Calculated properties

When a lanthanum substitutional on barium (La_Ba) (14-fold site) in Al₃Ba₃Ga₂ in P6₃/mmc, No. 194 (1/12 substitution) is calculated with r²SCAN+SOC, the density of states within about 0.4 eV of the Fermi energy is 0.396 states/eV per atom.
When Ca4AsSbO in I4mm (+1.6% biaxial strain in the (100) plane, other dimensions held) is calculated with HSE06, the computed lowest direct band-gap energy E_dir is 2.008 eV, the E_strain is 4.754 meV per atom and the average in-plane stress (tensile positive) is 1.876 GPa.
When Yb2(CN2)3 in R-3c is calculated with r2SCAN, the computed band gap is 0.35 eV.
We ran r²SCAN+rVV10 on C12H34B12N4 in P-1 and found that its effective mass of electrons is 15.00 m_e.
We ran r2SCAN on GeO₆S₂(010) in P2₁/c, No. 14 (O termination above O, S, O and Ge, from the bulk band edges) and found that its surface electron affinity is 5.93 eV.
We ran HSE12s on Ga₅InSb₆ in P3m1, No. 156 (-1% biaxial strain parallel to (10-10)) and found that its V/N is 29.4 Å^3/atom.
We ran r2SCAN on NaCeBe2H8 in R-3 and found that its nearest-neighbour bond length d(Be–H) is 1.41 Å, its nearest-neighbour bond length d(Ce–H) is 2.35 Å and its nearest-neighbour bond length d(Na–H) is 2.35 Å.
When AuGa₄Ni₅ in P4/mmm, No. 123 is calculated with r2SCAN, the bandwidth of hyperbolic dispersion is 0.00 eV and the avg. Im ε_inter for λ from 800 to 2500 nm is 21.
When In₃Pd₃Sr in P6₃/m, No. 176 is calculated with r2SCAN, the ħω_p is 3.66 eV, the Fermi velocity v_F (rms) is 6.84 ×10⁵ m/s, the ρλ is 26.7 ×10⁻¹⁶ Ω m², the minimum plasma frequency is 2.39 eV, the maximum plasma frequency is 5.37 eV and the ρ_0λ along the best axis is 13.5 ×10⁻¹⁶ Ω m².
When a carbon substitutional on oxygen (C_O) in Lu₂O₄ in C2/m, No. 12 (4i site at (0.4, 0, 0.55)) is calculated with r²SCAN with HSE06 band edges, the (+2/−1) charge transition level above the VBM is 1.45 eV, the (+2/−1) charge transition level below the CBM is 4.47 eV, the (−1/−2) charge transition level above the VBM is 3.18 eV and the (−1/−2) charge transition level below the CBM is 2.75 eV.
We ran HSE06 on CaO₄V₂ in P2₁/c, No. 14 and found that its largest sphere-integrated V moment magnitude is 1.51 μ_B. In the lab, it shows an ordered moment of 1.06 μB (antiferromagnetic low-temperature phase, for V, neutron powder diffraction).
When BiFMgO₂ in P4mm, No. 99 is calculated with HSE06, the computed band gap is 3.43 eV.
We ran LDA on NiTi₂W in Fm-3m, No. 225 and found that its density of states within about 0.2 eV of the Fermi energy is 0.468 states/eV per atom and its mean Fermi velocity ⟨v_F⟩ is 3.214 10⁵ m/s.
We ran HSE06 + SOC on conduction electrons in C₁₂H₂₄CaCl₂N₆O₇ in C2, No. 5 and found that its Seebeck coefficient at 900 K and a carrier concentration of 1e+18 cm⁻³ is -793 μV/K, its Seebeck coefficient at 900 K and a carrier concentration of 1e+19 cm⁻³ is -595 μV/K, its Seebeck coefficient at 900 K and a carrier concentration of 1e+20 cm⁻³ is -396 μV/K and its Seebeck coefficient at 900 K and a carrier concentration of 1e+21 cm⁻³ is -195 μV/K.
We ran r²SCAN+rVV10 with HSE06 band edges on Mg₂Ge(111)/Fe₂O₃(0001) and found that its barrier height for holes going from Mg₂Ge to Fe₂O₃ is 2.54 eV and its barrier height for electrons going from Fe₂O₃ to Mg₂Ge is -0.48 eV.
When a vacancy on the zinc sublattice (V_Zn) in AlInO₄Zn in Cmcm, No. 63 (in the growth environment that most promotes this defect) is calculated with r²SCAN with HSE06 band edges, the formation energy at the VBM for charge state +2 is 3.69 eV, the formation energy at the VBM for charge state +1 is 4.05 eV, the formation energy at the VBM for charge state 0 is 3.59 eV, the formation energy at the VBM for charge state -1 is 4.58 eV and the formation energy at the VBM for charge state -2 is 6.52 eV.
When Pd3SnO8 in P21/c is calculated with r2SCAN, the formation enthalpy is -0.78 eV atom⁻¹.
We ran SCAN0 on CsRbK2Ca4As4 in I4mm and found that its computed band gap is 2.80 eV.
When CuPd₆Y in P4/mmm, No. 123 is calculated with r2SCAN, the formation enthalpy is -0.44 eV atom⁻¹.
When barium disilicate in Pnma, No. 62 is calculated with r2SCAN, the formation enthalpy is -3.08 eV atom⁻¹. Experimentally, it has a formation enthalpy of -585.5 kcal/mol, or -3.174 eV/atom (298 K).
When conduction electrons in thallium periodate in I4₁/a, No. 88 is calculated with r²SCAN + SOC, the Seebeck coefficient at 900 K and a carrier concentration of 1e+18 cm⁻³ is -721 μV/K, the Seebeck coefficient at 900 K and a carrier concentration of 1e+19 cm⁻³ is -523 μV/K, the Seebeck coefficient at 900 K and a carrier concentration of 1e+20 cm⁻³ is -326 μV/K and the Seebeck coefficient at 900 K and a carrier concentration of 1e+21 cm⁻³ is -138 μV/K.
We ran r²SCAN with HSE06 band edges on F vacancy in SrSc2F8 in C2/m (site 4i at 0.39 0 0.22) and found that its emission bandwidth at room temperature for hole capture by a center of charge 0 is 0.79 eV.
We ran HSE06 on zirconium nitride fluoride in P2₁/c, No. 14 and found that its computed minimum direct band gap is 3.75 eV, its D_calc is 5.45 g/cm³ and its signed distance to the hull of all other phases (positive above) is -95 meV per atom.
When Ag₃Ga₂Sr in C2/m, No. 12 is calculated with r2SCAN, the Ag 4d orbital occupancy per atom is 9.8, the barycentre of the filled part of the Ag 4d band referenced to the Fermi energy is -5.06 eV, the Ga 4s orbital occupancy per atom is 1.5, the barycentre of the filled part of the Ga 4s band referenced to the Fermi energy is -6.39 eV, the Ga 4p orbital occupancy per atom is 2.7 and the barycentre of the filled part of the Ga 4p band referenced to the Fermi energy is -2.38 eV.